{"formula": "Rb2ScSi4O10F (I4/m, 72 atoms per cell, 298 K, diffraction)", "source": "experimental", "unit-cell volume": "1053 Å³, or 14.63 Å³ per atom"}